Crystal, Symmetry, Case, Theory, Remark, Result, experimental value
HfRhAl, Pnma, -, DFT (r2SCAN), -, mean interband ε2 from 800 to 2500 nm 31, -
Zr2Ni2Zn3, C2/m, -, DFT (r2SCAN), -, reflectance (450 nm) 51 %; reflectance (550 nm) 50 %; reflectance (633 nm) 55 %; reflectance (650 nm) 56 %, -
TaMo2, Fd-3m, -, HISS, -, density of states within about 0.4 eV of the Fermi level 0.625 states/eV per atom, -
GaAl2P3, Cc, "(010) surface, ending in GaAlP2 over Al2P2", DFT (r2SCAN), -, empty surface states below conduction bottom 0.52 eV; tensile surface stress averaged over directions 0.5 N/m, -
Ba2CuMgV2F14, C2/c, -, r²SCAN+U, -, site moments (Cu) -0.75 μB; site moments (V) 1.50 μB, -
Ti3Si, P63/mmc, -, DFT (r2SCAN), -, unscreened plasma energy of free electrons 2.86 eV; least unscreened plasma energy over polarisations 2.51 eV; lowest plasmon 17.18 eV; sunlight absorbed by an opaque piece 41 %; daylight through a 10 nm film 19 %; width of hyperbolic range 0.00 eV, -
VRuIr2, P4/mmm, -, DFT (r2SCAN), -, field gradient Vzz (V) 0.20 ×10²¹ V/m²; field gradient's asymmetry (V) 0.00; quadrupole coupling size (V) 0.255 MHz; highest NQR line (V) 0.055 MHz; field gradient's asymmetry (Ru) 0.00, -
ordered Ba0.75Sr0.25O, Pm-3m, -, DFT (r2SCAN), -, energy above hull 36 meV/atom; cohesive energy 5.19 eV/atom; density 5.74 g/cm³, -
ordered CuSiAs0.5P1.5, C2, -, DFT (r2SCAN), -, wavelength (dip in reflectance) 570 nm; reflectance (dip in reflectance) 13 %, -
HgGaSbTe, R3m, -, hybrid DFT (HSE06), -, calculated least direct gap 0.23 eV, -
L10 NbIr(101)/rhombohedral AlF3(0001), -, -, r²SCAN+rVV10, this method failed a lab check: work of separation, work of separation 1.66 J/m², -
orthorhombic Ag2SO4, Fddd, -, GW (G₀W₀@r²SCAN), -, calculated smallest direct gap 3.462 eV, -
AgSe6I2, P-1, -, r²SCAN+rVV10, -, plasma frequency 1.66 eV; rms Fermi velocity 2.38 ×10⁵ m/s; resistivity times mean free path 46.3 ×10⁻¹⁶ Ω m²; lowest plasma frequency 0.70 eV; highest plasma frequency 2.42 eV; resistivity times mean free path along best axis 24.1 ×10⁻¹⁶ Ω m², -
NbVO5, Cm, -, DFT (r2SCAN), -, density 4.05 g/cm³; energy above competing phases 68 meV/atom; cohesive energy 6.27 eV/atom, -
TlRuCl6, R-3m, -, hybrid DFT (HSE06), -, calculated least direct gap 1.50 eV, -
Ba2LaNbO6, C2/m, La-site Mg, hybrid DFT (HSE06), -, transition level above valence band (+3/+2) 0.37 eV; transition level below conduction band (+3/+2) 4.21 eV; transition level above valence band (+2/-1) 1.22 eV; transition level below conduction band (+2/-1) 3.36 eV, -
β-Ga2O3, C2/m, complex formed by a native O interstitial and a native O interstitial, PBE0, O_i–O_i(-4) may not be converged, binding energy (positive if they attract) (O_i(-2) + O_i(-2) → O_i–O_i(-4)) -0.10 eV, -
"a-HfO2 with a largely disordered Tl3Ni overlayer, interfacial oxygen 2 nm⁻²", -, -, DFT (r2SCAN), a learned potential made the glass; this method failed its lab check, effective work function 4.459 eV, -
AgZnGaF6, P-31c, -, hybrid DFT (HSE06), -, electronic permittivity 2.22; refractive index 1.49; birefringence 0.028; reflectance below the gap 0.039; electronic polarisability 8.45 Å³ per formula unit, -
Cd4MgHgSe4Te2, Pmm2, at p = 3 GPa, hybrid DFT (HSE06), -, calculated smallest direct gap 1.264 eV, -
wurtzite-stannite Cu2ZnSiSe4, -, "interstitial H, Δμ at the growth limit of lowest defect ΔHf", r²SCAN with HSE06 band edges, -, formation energy with Fermi level in mid gap 1.76 eV, -
Pmn21 Cu2ZnSiS4(010) on R-3m NaInSe2(01-12), -, -, r²SCAN+rVV10, -, work of separation 0.230 J/m²; shortest distance across 2.50 Å; interface dipole 0.375 eV, -
Sr2Cu2CmRuO9, P3m1, -, DFT (r2SCAN), -, net moment 4.03 μB per formula unit; magnetisation 0.27 T; spin polarisation at Fermi level -68 %, -
Sr2RhAg3Sn4, P-4m2, -, DFT (r2SCAN), -, nearest neighbours (Ag–Sn) 2.69 Å; nearest neighbours (Rh–Sn) 2.69 Å; nearest neighbours (Sr–Ag) 3.55 Å, -
Na2CrF4, P21/c, -, r²SCAN+U shifted to the HSE06 gap, -, refractive index at long wavelengths 1.44; electronic permittivity 2.07; refractive index at 589 nm 1.45; birefringence at long wavelengths 0.021; birefringence at 589 nm 0.028; Abbe number 50, -
CeRhSi2, Cmcm, -, DFT (r2SCAN), -, states at the Fermi level 0.91 per eV per atom, -
MgTiO3, R32, constrained to the MgHfO3 lattice, mBJ, -, calculated smallest direct gap 2.404 eV, "unstrained MgTiO3 (geikielite, R-3): band gap 3.7 eV"
MnCo3Ga4, P4/mmm, -, DFT (r2SCAN), -, states at the Fermi level 0.36 per eV per atom, -
TaCo2Ru, P4/mmm, -, DFT (r2SCAN), -, quadrupole coupling size (Co) 16.7 MHz; highest NQR line (Co) 3.55 MHz; field gradient Vzz (Ru) -0.99 ×10²¹ V/m²; field gradient's asymmetry (Ru) 0.00; quadrupole coupling size (Ru) 11.1 MHz; highest NQR line (Ru) 3.32 MHz, -
HfRhCuSn, F-43m, -, DFT (r2SCAN), -, formation energy -0.53 eV/atom, -
Na2CrO4, Cmcm, -, DFT (r2SCAN), -, formation energy -2.06 eV/atom, "formation enthalpy -1342 kJ/mol (298 K, Barin's thermochemical tables)"
Sr2CoRuFe2Si4, C222, -, DFT (PBEsol), -, lowest optical phonon at the zone centre (negative if imaginary) 123.5 cm⁻¹, -